Simulation summary

RhAsS [Pmn21] was studied in r²SCAN, where its hole effective mass along the a axis equals 0.40 mₑ, its hole effective mass along the c axis equals 0.61 mₑ and its effective mass of holes in the b direction equals 0.78 mₑ.

Mg3CoO4 [Cmmm] was studied in r2SCAN+U, where its hole effective mass along the a axis equals 3.6 mₑ, its hole effective mass along the c axis equals 5.1 mₑ and its effective mass of holes in the b direction equals 9.8 mₑ.

triclinic TiK₂CsBr₆ [P1, no. 1] was studied in r2SCAN+U+rVV10, where its m_h at 2° to the (100) plane normal equals 10 mₑ and its hole effective mass at 5° from [011̄] equals 21 mₑ.

rhombohedral GaInF₆ [R3̄, no. 148] was studied in r²SCAN, where its m_h* (ab plane) equals 6.8 mₑ and its hole effective mass along the c axis equals 7.2 mₑ.

Within r²SCAN, monoclinic PaBeSrN₃ [P2₁/m, no. 11] is found to have a m_h* along [101] of 0.84 mₑ, an effective mass of holes in the b direction of 1.7 mₑ and a hole effective mass at 3° from [101̄] of 5.5 mₑ.

tetragonal MgFrP [P4/nmm, no. 129] was studied in r2SCAN+rVV10, where its m_h* (ab plane) equals 0.76 mₑ.

BaCuPuS3 [Cmcm] was studied in r²SCAN, where its hole effective mass along the c axis equals 0.46 mₑ, its hole effective mass along the a axis equals 1.2 mₑ and its effective mass of holes in the b direction equals 7.0 mₑ.

AgN2HO6 [C2/c] was studied in r2SCAN+rVV10, where its hole effective mass at 21° from the normal to the ab plane equals 1.5 mₑ, its hole effective mass at 5° from [101̄] equals 6.7 mₑ and its effective mass of holes in the b direction equals 9.3 mₑ.

rhombohedral Li₂NaAsF₆ [R3, no. 146] was studied in r²SCAN, where its m_h* (ab plane) equals 13 mₑ and its hole effective mass along the c axis equals 5.6 mₑ.

monoclinic PuSr₂Rb₃O₆ [C2/m, no. 12] was studied in r²SCAN, where its effective mass of holes in the b direction equals 7.3 mₑ, its m_h at 15° to the (100) plane normal equals 12 mₑ and its hole effective mass at 15° from the c axis equals 35 mₑ.

Within r2SCAN+U, K2NiF4-type MnK₂F₄ is found to have a m_h* (ab plane) of 25 mₑ.

Within r²SCAN, monoclinic PbKRb₂F₈ [P2/m, no. 10] is found to have a m* of holes at 21° from the a-axis of 19 mₑ and an effective mass of holes in the b direction of 43 mₑ.

Within r2SCAN+rVV10, monoclinic AuRbBr₄ [P2₁/c, no. 14] is found to have an effective mass of holes in the b direction of 4.1 mₑ, a hole effective mass at 8° from the c axis of 5.0 mₑ and a m_h at 8° to the (100) plane normal of 5.9 mₑ.

triclinic C₉H₁₆Cl₂NO₈Pr [P1̄, no. 2] was studied in r2SCAN+rVV10, where its hole effective mass along the a axis equals 3.4 mₑ, its hole effective mass at 9° from the normal to the ac plane equals 17 mₑ and its hole effective mass at 17° from the c axis equals 48 mₑ.

Sn2SiSe4 [Cm] was studied in r2SCAN+rVV10, where its hole effective mass at 13° from the normal to the ab plane equals 0.097 mₑ, its effective mass of holes in the b direction equals 0.37 mₑ and its m* of holes at 13° from the a-axis equals 3.9 mₑ.

Within r²SCAN, KNa3Ag2P2 [Pm] is found to have an effective mass of holes in the b direction of 0.61 mₑ, a hole effective mass at 12° from the c axis of 1.2 mₑ and a m_h at 12° to the (100) plane normal of 2.2 mₑ.

triclinic C₁₁H₁₂N₂S [P1̄, no. 2] was studied in r2SCAN+rVV10, where its hole effective mass at 2° from [111̄] equals 2.0 mₑ and its hole effective mass at 11° from [11̄1̄] equals 38 mₑ.

Within r2SCAN+rVV10, orthorhombic ZrCu₂BaSe₄ [I222, no. 23] is found to have a hole effective mass along the c axis of 0.41 mₑ, an effective mass of holes in the b direction of 0.46 mₑ and a hole effective mass along the a axis of 1.6 mₑ.

Within r²SCAN, alpha-Rb₂C₂O₄ is found to have a hole effective mass at 3° from [101̄] of 13 mₑ, an effective mass of holes in the b direction of 21 mₑ and a hole effective mass at 19° from [101] of 39 mₑ.

Within r2SCAN+rVV10, monoclinic UMgCl₆ [C2/m, no. 12] is found to have a hole effective mass along the a axis of 7.0 mₑ, a hole effective mass m_h* normal to the (001) plane of 39 mₑ and an effective mass of holes in the b direction of 48 mₑ.

RhGeF6 [P-1] was studied in r²SCAN, where its hole effective mass at 14° from [011̄] equals 4.8 mₑ, its m* of holes at 16° from the a-axis equals 12 mₑ and its hole effective mass at 10° from [11̄1̄] equals 24 mₑ.

tetragonal Bi₂RuNiZr₂ [I4̄2d, no. 122] was studied in r²SCAN, where its m_h* (ab plane) equals 0.68 mₑ and its hole effective mass along the c axis equals 0.59 mₑ.

monoclinic ZrRbCl₅ [C2/c, no. 15] was studied in r2SCAN+rVV10, where its m_h at 8° to the (100) plane normal equals 4.1 mₑ, its effective mass of holes in the b direction equals 8.2 mₑ and its hole effective mass at 8° from the c axis equals 8.9 mₑ.

tetragonal SnK₂F₆ [P4₂/mnm, no. 136] was studied in r²SCAN, where its m_h* (ab plane) equals 20 mₑ.

When GeS (orthorhombic layered, Pnma) is measured, the hole mass is 2.44 m_e (along c, 77 K, ARPES) and the hole mass is 1.59 m_e (along b, 77 K, ARPES). orthorhombic GeS [Fddd, no. 70] was studied in r²SCAN, where its hole effective mass along the c axis equals 0.15 mₑ, its hole effective mass along the a axis equals 0.91 mₑ and its effective mass of holes in the b direction equals 0.98 mₑ.

Within r²SCAN, langasite-type NbGa₃Sr₃Si₂O₁₄ is found to have a m_h* (ab plane) of 18 mₑ and a hole effective mass along the c axis of 2.5 mₑ.

dolomite-type MgSnB₂O₆ was studied in r²SCAN, where its m_h* (ab plane) equals 2.5 mₑ and its hole effective mass along the c axis equals 12 mₑ.

In experiments on ZnS (P63mc), the hole mass is 0.49 m_e (in the basal plane, top). In experiments on ZnS (wurtzite, P63mc), the hole mass is 1.4 m_e (along c, A valence band). trigonal ZnS [P3m1, no. 156] was studied in r²SCAN, where its m_h* (ab plane) equals 1.1 mₑ and its hole effective mass along the c axis equals 1.7 mₑ.

Within r²SCAN, trigonal MnGd₆Si₂S₁₄ [P3, no. 143] is found to have a m_h* (ab plane) of 11 mₑ and a hole effective mass along the c axis of 29 mₑ.

monoclinic Bi₂Au₂Na₃K [Pm, no. 6] was studied in r2SCAN+rVV10, where its effective mass of holes in the b direction equals 0.19 mₑ, its hole effective mass at 19° from the normal to the ab plane equals 0.90 mₑ and its m* of holes at 19° from the a-axis equals 2.1 mₑ.

NiTi2(PO4)3 [R-3c] was studied in r2SCAN+U, where its m_h* (ab plane) equals 10 mₑ and its hole effective mass along the c axis equals 6.4 mₑ.

Within r²SCAN, monoclinic Al₄InCuSe₈ [C2, no. 5] is found to have a m_h at 21° to the (100) plane normal of 3.5 mₑ, a hole effective mass at 21° from the c axis of 6.0 mₑ and an effective mass of holes in the b direction of 6.2 mₑ.